{"formula": "Be3Mn4Ge3O12S", "sg": "P-43n", "xc": "r2SCAN+U", "isochoric heat capacity (50 K) [J/(mol K)]": 60, "isochoric heat capacity (100 K) [J/(mol K)]": 166, "isochoric heat capacity (200 K) [J/(mol K)]": 308, "isochoric heat capacity (298 K) [J/(mol K)]": 400, "isochoric heat capacity (600 K) [J/(mol K)]": 515, "isochoric heat capacity (1000 K) [J/(mol K)]": 550}
{"formula": "YMg2Co", "sg": "P-1", "xc": "r²SCAN", "energy above hull [meV/atom]": 80, "cohesive energy [eV/atom]": 3.10, "states at Fermi level [per eV per atom]": 0.64, "unenhanced Sommerfeld coefficient [mJ/(mol K²)]": 6.00, "density [g/cm³]": 3.81}
{"formula": "Ca3CoC4 (calcium cobalt carbide)", "sg": "No. 12", "xc": "PBEsol+DMFT", "electronic heat capacity coefficient γ [mJ/(mol K²)]": 18.312}
{"formula": "tetragonal Ta5Si3", "xc": "r²SCAN", "specific heat at 300 K [J/(g K)]": 0.182, "electrons part of heat capacity [J/(mol K)]": 1.6}
{"formula": "Y5BiTe5 (yttrium bismuth telluride)", "sg": "No. 12", "xc": "r2SCAN+rVV10, quasi-harmonic to first order, at constant pressure, with the electrons' part, if any", "heat capacity at constant pressure at 300 K by r2SCAN [J/(mol K)]": 273}
{"formula": "Mo-Al compound Mo2Al", "sg": "No. 164", "xc": "PBEsol+DMFT", "electronic heat capacity coefficient γ [mJ/(mol K²)]": 3.906}
{"formula": "Sc-Cu-Ga compound Sc2CuGa2", "sg": "No. 127", "xc": "r²SCAN", "energy above hull [meV/atom]": 63, "cohesive energy [eV/atom]": 4.07, "states at Fermi level [per eV per atom]": 0.60, "unenhanced Sommerfeld coefficient [mJ/(mol K²)]": 7.05, "density [g/cm³]": 5.48}
{"formula": "Li-Y-Ir compound LiY2Ir", "sg": "No. 225", "xc": "r²SCAN", "energy above hull [meV/atom]": 0.0, "cohesive energy [eV/atom]": 4.83, "states at Fermi level [per eV per atom]": 0.51, "unenhanced Sommerfeld coefficient [mJ/(mol K²)]": 4.80, "density [g/cm³]": 7.46, "formation energy with spin-orbit coupling [eV/atom]": -0.587}
{"formula": "La5Bi2O12", "sg": "C2/m", "xc": "r²SCAN", "energy above hull [meV/atom]": 83, "cohesive energy [eV/atom]": 5.86, "states at Fermi level [per eV per atom]": 0.12, "unenhanced Sommerfeld coefficient [mJ/(mol K²)]": 5.5, "density [g/cm³]": 6.84, "formation energy with spin-orbit coupling [eV/atom]": -2.745}
{"formula": "scheelite-type SrMoO4", "sg": "No. 88", "xc": "PBEsol", "mean linear thermal expansion coefficient at 300 K [10⁻⁶/K]": 12.57, "mean Grüneisen parameter at 300 K": 1.220, "heat capacity at constant pressure at 300 K [J/(mol K)]": 116.70, "entropy at 298.15 K [J/(mol K)]": 136.02, "observed": "linear thermal expansion coefficient = 11.5 10⁻⁶/K (powder, 298 to 1273 K, high-temperature X-ray diffraction), Grüneisen parameter = 0.995 (298 K, Hill average from single-crystal elastic constants, ultrasonic pulse), heat capacity = 116.2 J/(mol K) (300 K), standard entropy = 128.9 J/(mol K) (tetragonal, 298 K)"}
{"formula": "V3Ga2C", "sg": "P4132", "xc": "PBEsol+DMFT at 600 K with a fixed double counting", "magnetic ions' share of the states at the poorer edge of the gap by DMFT, taken as 0 if there is no gap or a wide band sets it [%]": 0.00, "electronic heat capacity coefficient by DMFT [mJ/(mol K²)]": 8.04}
{"formula": "Li2UTi2Se6 (lithium uranium titanium selenide)", "sg": "No. 12", "xc": "r²SCAN", "cohesive energy [eV/atom]": 4.45, "states at Fermi level [per eV per atom]": 0.32, "unenhanced Sommerfeld coefficient [mJ/(mol K²)]": 8.5, "density [g/cm³]": 5.57, "formation energy with spin-orbit coupling [eV/atom]": -1.440}
{"formula": "Mg-Zn-Ga compound Mg2ZnGa2", "sg": "No. 38", "xc": "r²SCAN", "energy above hull [meV/atom]": 63, "cohesive energy [eV/atom]": 2.21, "states at Fermi level [per eV per atom]": 0.30, "unenhanced Sommerfeld coefficient [mJ/(mol K²)]": 3.55, "density [g/cm³]": 4.72}
{"formula": "(11-20) Ti2CSb surface", "sg": "No. 166", "case": "4.8 Å film", "xc": "PBEsol+DMFT", "electronic heat capacity coefficient γ [mJ/(mol K²)]": 10.120}
{"formula": "Ca2RuO4 (calcium ruthenium oxide)", "sg": "No. 14", "xc": "r²SCAN", "isochoric heat capacity (50 K) [J/(mol K)]": 18.9, "isochoric heat capacity (100 K) [J/(mol K)]": 58.8, "isochoric heat capacity (200 K) [J/(mol K)]": 114.8, "isochoric heat capacity (298 K) [J/(mol K)]": 140.7, "isochoric heat capacity (600 K) [J/(mol K)]": 164.5, "isochoric heat capacity (1000 K) [J/(mol K)]": 170.8}
{"formula": "Pt2Al", "sg": "Pnma", "xc": "r²SCAN", "vibrational entropy (50 K) [J/(mol K)]": 14.1, "vibrational entropy (100 K) [J/(mol K)]": 40.2, "vibrational entropy (200 K) [J/(mol K)]": 80.1, "vibrational entropy (298 K) [J/(mol K)]": 107.1, "vibrational entropy (600 K) [J/(mol K)]": 157.5, "vibrational entropy (1000 K) [J/(mol K)]": 195.3}
{"formula": "melt-quenched amorphous Ge–Te–Se (6 at.% Ge, 60 at.% Te and 34 at.% Se)", "xc": "r2SCAN+rVV10", "remark": "a learned potential made the glass", "vibrational entropy at 300 K [k_B per atom]": 5.83, "zero-point energy [meV/atom]": 19.7}
{"formula": "Fe3Al2Ge (iron aluminum germanide)", "sg": "No. 194", "xc": "r²SCAN", "energy above hull [meV/atom]": 52, "cohesive energy [eV/atom]": 4.32, "states at Fermi level [per eV per atom]": 0.33, "unenhanced Sommerfeld coefficient [mJ/(mol K²)]": 4.68, "density [g/cm³]": 6.22}
{"formula": "ScTaGe", "sg": "I4/mmm", "xc": "r²SCAN", "energy above hull [meV/atom]": 23, "cohesive energy [eV/atom]": 5.93, "states at Fermi level [per eV per atom]": 0.67, "unenhanced Sommerfeld coefficient [mJ/(mol K²)]": 4.77, "density [g/cm³]": 8.74, "formation energy with spin-orbit coupling [eV/atom]": -0.643}
{"formula": "Ta-Ni-Rh-Ir compound TaNiRhIr", "sg": "No. 47", "xc": "r²SCAN", "energy above hull [meV/atom]": 17, "cohesive energy [eV/atom]": 6.87, "states at Fermi level [per eV per atom]": 0.36, "unenhanced Sommerfeld coefficient [mJ/(mol K²)]": 3.40, "density [g/cm³]": 15.98, "formation energy with spin-orbit coupling [eV/atom]": -0.576}
{"formula": "RbOsIrP2 (rubidium osmium iridium phosphide)", "sg": "No. 119", "xc": "r²SCAN", "energy above hull [meV/atom]": 0.0, "cohesive energy [eV/atom]": 5.21, "states at Fermi level [per eV per atom]": 0.24, "unenhanced Sommerfeld coefficient [mJ/(mol K²)]": 2.85, "density [g/cm³]": 8.18, "formation energy with spin-orbit coupling [eV/atom]": -0.630}
{"formula": "Y-Co-Ga compound YCoGa2", "sg": "No. 65", "xc": "r²SCAN", "energy above hull [meV/atom]": 35, "cohesive energy [eV/atom]": 4.18, "states at Fermi level [per eV per atom]": 0.48, "unenhanced Sommerfeld coefficient [mJ/(mol K²)]": 4.48, "density [g/cm³]": 6.65}
{"formula": "Ni3SnS4 (nickel tin sulfide)", "sg": "No. 5", "xc": "r²SCAN", "energy above hull [meV/atom]": 92, "cohesive energy [eV/atom]": 4.02, "states at Fermi level [per eV per atom]": 0.19, "unenhanced Sommerfeld coefficient [mJ/(mol K²)]": 3.52, "density [g/cm³]": 4.82, "formation energy with spin-orbit coupling [eV/atom]": -0.393}
{"formula": "AlRhF6 (aluminum rhodium fluoride)", "sg": "No. 148", "xc": "PET-OMAD-S (machine-learned potential)", "mean linear thermal expansion coefficient at 300 K [10⁻⁶/K]": 14.80, "thermal expansion coefficient across the c axis at 300 K [10⁻⁶/K]": 21.23, "thermal expansion coefficient along the c axis at 300 K [10⁻⁶/K]": 1.938, "mean Grüneisen parameter at 300 K": 0.695, "heat capacity at constant pressure at 300 K [J/(mol K)]": 156.72, "entropy at 298.15 K [J/(mol K)]": 151.28}